Calculated properties

Compound & Space group & System & Theory & Remark & Result & observed \\
\hline
Lu3Ga5O12 garnet & - & - & DFT-HSE06 & - & calculated E_g 5.21 eV & optical gap = 5.53 eV (295 K, absorption onset) \\
Pt9Cu3B5 & P-62m & - & DFT-r2SCAN & - & formation energy from the elements -0.25 eV/atom & - \\
SmPd2Si2 & I4/mmm & - & DFT-r2SCAN & - & Sm 5d contribution to N(E_F) in states per eV per Sm atom 0.58; Pd 4d contribution to N(E_F) in states per eV per Pd atom 0.30; Si 3p contribution to N(E_F) in states per eV per Si atom 0.31 & - \\
Sm2O2(CN2) & P-3m1 & holes & r²SCAN+SOC & - & Seebeck coefficient α for a doping density of 1e+18/cm³ at 900 K 849 uV/K; Seebeck coefficient α for a doping density of 1e+19/cm³ at 900 K 651 uV/K; Seebeck coefficient α for a doping density of 1e+20/cm³ at 900 K 452 uV/K; Seebeck coefficient α for a doping density of 1e+21/cm³ at 900 K 256 uV/K & - \\
FeF2·2H2O & C2/m & - & r²SCAN+U+rVV10 & - & formation energy from the elements -1.57 eV/atom & - \\
V6BC3 & P21/m & - & DFT-r2SCAN & - & principal component of the electric field gradient at the boron site 0.21 ×10²¹ V/m²; quadrupole asymmetry parameter for boron 0.19; absolute value of the nuclear quadrupole coupling constant of boron 0.208 MHz; highest-frequency B NQR line 0.104 MHz & - \\
BaIrTeO6 & P312 & - & r²SCAN shifted to the HSE06 gap & - & ordinary refractive index at 589 nm 2.32; index of refraction along c at a wavelength of 589 nm 1.93 & - \\
TaVMoFe & F-43m & - & DFT-r2SCAN & - & bare conduction-electron plasma energy E_p 4.82 eV; ħω of the lowest plasmon 10.56 eV; plasmonic FOM (−Re ε/Im ε) at 633 nm 0.02; solar-weighted absorptance of an optically thick sample 37 %; visible transmittance T_vis at a film thickness of 10 nm 16 %; average interband ε₂ between 800 and 2500 nm 51 & - \\
Ba2Pd4InSn3 & P-4m2 & - & DFT-r2SCAN & - & calculated E_g 0.00 eV & - \\
Cs4RbAgO2Se & P4/mmm & - & DFT-HSE06 & - & calculated direct gap E_g,dir 2.286 eV & - \\
La2RuAg & Fm-3m & - & DFT-r2SCAN & - & unscreened plasma frequency 4.55 eV; Fermi-surface rms average of v_F 5.41 ×10⁵ m/s; λ × ρ_0 13.2 ×10⁻¹⁶ Ω m² & - \\
AuInBi & C2/m & - & r²SCAN+rVV10 & - & Au 5d contribution to N(E_F) in states per eV per Au atom 0.067; In 5s contribution to N(E_F) in states per eV per In atom 0.064; In 5p contribution to N(E_F) in states per eV per In atom 0.22; Bi 6s contribution to N(E_F) in states per eV per Bi atom 0.026; Bi 6p contribution to N(E_F) in states per eV per Bi atom 0.54 & - \\
Y6Ni2Te & Immm & - & DFT-r2SCAN & - & L* 74; color coordinate a* 1; CIELAB b* (+ yellow, − blue) 0.00; CIELAB chroma C* 1 & - \\
Ba4FePu3O12 & P-1 & - & r²SCAN+U & - & electron DOS mass m_de 8.9 mₑ; 300 K effective density of conduction-band states N_C 6.7e+20 per cm³; spacing of the two lowest conduction bands in the spin channel of the CBM 0.00 eV; energy separation to the opposite-spin conduction band minimum 0.70 eV; hole effective mass 8.1 mₑ; hole DOS effective mass 5.2 mₑ & - \\
CuBeGaSe3 & Cm & - & DFT-r2SCAN & - & G 38 GPa; tensile modulus 97 GPa & - \\
YZrZnCd & I4/mmm & - & BLYP & - & DOS within ~0.4 eV of E_F 0.948 states/eV per atom & - \\
Sr10(AsO4)6S & P-3 & - & r²SCAN shifted to the HSE06 gap & - & long-wavelength refractive index 1.75; high-frequency dielectric constant ε_∞ 3.06; refractive index at a wavelength of 589 nm 1.77; long-wavelength birefringence 0.000; optical anisotropy Δn (589 nm) 0.001; Abbe no. 45 & - \\
K2NiH4 & I4/mmm & [001], [100] shear strain component = +1.5% & HSE06+BSE & - & lowest dipole-allowed exciton energy 1.717 eV & - \\
WNi6Au & P4/mmm & - & DFT-r2SCAN & - & volume 11.9 A^3/atom & - \\
SrZn2F6 & P-31m & - & DFT-r2SCAN & - & ΔE_hull 13 meV atom⁻¹; atomization energy per atom 4.24 eV/atom; crystallographic density D_x 4.34 g/cm3 & - \\
TaPd & P4/nmm & - & DFT-r2SCAN & - & L* 79; color coordinate a* -3; CIELAB b* (+ yellow, − blue) -1; CIELAB chroma C* 3 & - \\
SiB3 & Imma & - & DFT-r2SCAN & - & rms displacement of B along one axis at 0 K 5.1 pm; rms displacement of B along one axis at room temperature 6.1 pm; rms displacement of Si along one axis at 0 K 4.6 pm; rms displacement of Si along one axis at room temperature 6.4 pm & - \\
BaV2P2 & I4/mmm & - & DFT-r2SCAN & - & maximum integrated spin magnetization within an atomic sphere 0.96 Bohr magnetons & - \\
LaCu8Al4 & I4/mmm & - & DFT-r2SCAN & - & σ_abs/V for a small spherical nanoparticle in water at λ = 400–700 nm 18 μm²/μm³; σ_abs/V for a small spherical nanoparticle in water at λ = 700–1350 nm 3.9 μm²/μm³ & - \\
Zr4Al & I4/m & - & DFT-r2SCAN & - & ρλ product along the least favorable axis 14.5 ×10⁻¹⁶ Ω m² & - \\
Na2MgThS4 & P2/m & - & DFT-r2SCAN & - & calculated smallest direct gap 2.73 eV; calculated electronic band gap E_g with SOC included 2.68 eV & - \\
Tl2NpCl4F2 & C2/m & Mössbauer signal from 237Np nuclei & r²SCAN+rVV10 & - & neptunium isomer shift referenced to NpAl2 -7 mm/s & - \\
CsSrBiBr6 & P312 & - & DFT-HSE06 & - & calculated smallest direct gap 4.37 eV; calculated electronic band gap E_g with SOC included 3.24 eV; calculated direct band gap with SOC 3.27 eV & - \\
Sr(Gd0.125Y0.875)2O4 & Pnma & chemically disordered alloy & DFT-r2SCAN & - & ΔE_mix 0.5 meV atom⁻¹; Ω (regular solution model) 0.018 eV per shared site; net spin magnetization 0.00 μB/atom; crystallographic density D_x 5.60 g/cm3; deviation from Vegard's law, (V − V_Vegard)/V_Vegard 0.0 % & - \\
NiPd2As2 & Ibam & - & DFT-r2SCAN & - & stiffness matrix element C44 38.2 GPa; stiffness matrix element C55 58.9 GPa; stiffness matrix element C66 47.2 GPa & - \\
ErPtSn & P-62m & neutral Sn vacancy & DFT-r2SCAN & 4f moments left out & M_tot(with vacancy) − M_tot(pristine) 0.00 Bohr magnetons & - \\
Bi2MgPtO6 & P21/c & - & DFT-r2SCAN & - & pressure coefficient of the band gap dE_g/dP 10.6 meV/GPa; calculated slope of E_g versus the natural logarithm of volume -1.09 eV; calculated volume deformation potential of the minimum direct band gap -1.43 eV; hydrostatic bulk modulus 103 GPa & - \\